{"formula": "NaLiBe2F6", "sg": "C2/c", "xc": "DFT (r2SCAN)", "density [g/cm³]": 2.75, "energy above competing phases [meV/atom]": -13, "cohesive energy [eV/atom]": 4.92}
{"formula": "orthorhombic SiOSe", "sg": "Cmc2₁", "xc": "r2SCAN+rVV10", "volume [Å³/atom]": 20}
{"formula": "Li2GeO3", "sg": "Cmc21", "xc": "DFT (r2SCAN)", "volume [Å³/atom]": 11, "expt.": "volume 10.66 Å³/atom (diffraction)"}
{"formula": "Ga2TeSe", "case": "sheet", "xc": "r2SCAN+rVV10", "remark": "doubtful", "ionization potential [eV]": 5.4}
{"formula": "rhombohedral In₃SCl", "sg": "R3c", "xc": "hybrid DFT (HSE06)", "theoretical least direct gap [eV]": 1.29}
{"formula": "rhombohedral lead hexachloroplatinate (PbPtCl₆)", "sg": "R3̄m", "xc": "SevenNet-l3i5 (machine-learned potential)", "remark": "doubtful: it relaxed to a cell whose proportions differ from the given one's by over 8%", "lowest optical phonon at the zone centre (negative if imaginary) [cm⁻¹]": 11.30}
{"formula": "trigonal AlBPSb", "sg": "P3m1", "xc": "LAK", "electron effective mass [m_e]": 0.28}
{"formula": "tetragonal Ag₂MgF₄", "sg": "I4/mmm", "xc": "rev-vdW-DF2", "formation energy [eV/atom]": -2.1}
{"formula": "TlZnF3", "sg": "Pm-3m", "xc": "DFT (r2SCAN)", "formation energy [eV/atom]": -2.3}
{"formula": "hexagonal ordered Ta₀.₅Nb₀.₅C", "sg": "P6̄m2", "xc": "PET-OMAD-S (machine-learned potential)", "volume [Å³/atom]": 11}
{"formula": "rhombohedral ordered Mg₀.₅Zn₀.₅O", "sg": "R3m", "xc": "DFT-PBEsol", "remark": "doubtful", "hole mass (harmonic mean over directions) [m_e]": 0.702}
{"formula": "monoclinic CsTl₂GaF₆", "sg": "Cm", "xc": "hybrid DFT (HSE06)", "theoretical band gap [eV]": 5.7}
{"formula": "delafossite InCuO₂", "xc": "PET-OMAD-S (machine-learned potential)", "lowest optical phonon at the zone centre (negative if imaginary) [cm⁻¹]": 117.8}
{"formula": "hexagonal TmPtSn", "sg": "P6̄2m", "xc": "DFT (r2SCAN)", "remark": "4f levels left out", "theoretical band gap [eV]": 0.0}
{"formula": "triclinic Li₃BiBrCl₅", "sg": "P1", "xc": "PBEsol, for one domain at 0 K", "size of the longitudinal piezoelectric coefficient d along c [pC/N]": 0.5}
{"formula": "tetragonal Nb₅Te₄", "sg": "I4/m", "xc": "r2SCAN, for the best-conducting or the mean polarisation", "remark": "above a zero of ε1 at 1.55 eV that is too damped to count", "energy of the lowest plasmon for the best-conducting or the mean polarisation [eV]": 19.86}
{"formula": "rhombohedral Ca₂Ni₂Zn₁₅", "sg": "R3̄m", "xc": "DFT (r2SCAN)", "density [g/cm³]": 6.74, "energy above competing phases [meV/atom]": 62, "cohesive energy [eV/atom]": 2.07, "states at Fermi level [per eV per atom]": 0.30}
{"formula": "orthorhombic cesium lead bromide (CsPbBr₃)", "sg": "Cmcm", "xc": "DD-RSH-CAM with spin-orbit coupling", "theoretical band gap [eV]": 3.6}
{"formula": "hexagonal Sr₂PtGaGe₂", "sg": "P6̄m2", "xc": "r2SCAN+rVV10", "magnetic moment [μB/atom]": 0.0}
{"formula": "Si", "sg": "P2/m", "xc": "PBEsol, harmonic", "lowest optical phonon at Γ (negative if imaginary) by PBEsol [cm⁻¹]": 118, "highest phonon at Γ without the LO shift by PBEsol [cm⁻¹]": 515, "lowest phonon among the waves that double the cell (negative if imaginary) by PBEsol [cm⁻¹]": 48, "most imaginary phonon (negative, or 0 if there is none) by PBEsol [cm⁻¹]": 0, "top of the phonon spectrum by PBEsol [cm⁻¹]": 535, "mean phonon frequency by PBEsol [cm⁻¹]": 317, "expt.": "Si (diamond cubic, Fd-3m): highest zone-centre phonon 520 cm⁻¹ (single crystal, micro-Raman)"}
{"formula": "trigonal BAl₂PAs₂", "sg": "P3m1", "xc": "DFT-PBEsol", "elastic constant C13 [GPa]": 47.42, "elastic constant C33 [GPa]": 204.1, "elastic constant C44 [GPa]": 44.11, "Poisson's ratio (Hill average)": 0.257, "Vickers hardness (empirical estimate) [GPa]": 7.757, "longitudinal speed of sound in a polycrystal [km/s]": 6.626}
{"formula": "monoclinic RuOF₃", "sg": "C2", "xc": "DFT (r2SCAN)", "density [g/cm³]": 4.72, "energy above competing phases [meV/atom]": 9, "cohesive energy [eV/atom]": 4.05}
{"formula": "orthorhombic CsPdCl₃", "sg": "Ibam", "xc": "DFT (r2SCAN)", "volume [Å³/atom]": 32}
{"formula": "trigonal cesium hexafluoroiridate(IV) (Cs₂IrF₆)", "sg": "P3̄m1", "xc": "DFT-PBE", "density [g/cm³]": 5.20, "energy above competing phases [meV/atom]": 6, "cohesive energy [eV/atom]": 3.95}
{"formula": "monoclinic Ca₂Hf₃O₈", "sg": "Pm", "xc": "DFT (r2SCAN)", "theoretical least direct gap [eV]": 4.87}
{"formula": "orthorhombic silica (SiO₂)", "sg": "Fddd", "xc": "DFT-PBEsol", "lowest optical phonon at the zone centre (negative if imaginary) [cm⁻¹]": -31.15, "mean electronic relative permittivity": 2.371, "long-wavelength refractive index (mean over directions)": 1.540, "expt.": "SiO2 (amorphous): electronic permittivity 2.13; SiO2 (quartz): refractive index 1.544 (at 589 nm, single tabulated index)"}
{"formula": "Sr2ZnSi3", "sg": "Fmmm", "xc": "DFT (r2SCAN)", "density [g/cm³]": 3.89, "cohesive energy [eV/atom]": 3.68, "states at Fermi level [per eV per atom]": 0.39}
{"formula": "EuPaCo2H6", "sg": "P4/mmm", "xc": "DFT (r2SCAN)", "magnetic moment [μB/atom]": 0.2}
{"formula": "cubic Sr₂MnFeO₆", "sg": "Fm3̄m", "case": "pressurized to 2.5 GPa", "xc": "DFT-PBE", "remark": "doubtful", "density of states within about 0.2 eV of the Fermi level [states/eV per atom]": 0.246, "spin polarisation near the Fermi level [%]": 55.49}
{"formula": "orthorhombic LaGd₂Au₂", "sg": "Pbam", "xc": "DFT (r2SCAN)", "bulk modulus [GPa]": 63}
{"formula": "tetragonal Sr₂PbTiO₆", "sg": "I4/m", "xc": "mBJ", "remark": "doubtful", "hole mass (harmonic mean over directions) [m_e]": 1.226}
{"formula": "monoclinic Mg₅TaO₃N₃", "sg": "Cm", "xc": "r2SCAN+rVV10", "energy above competing phases [meV/atom]": 41}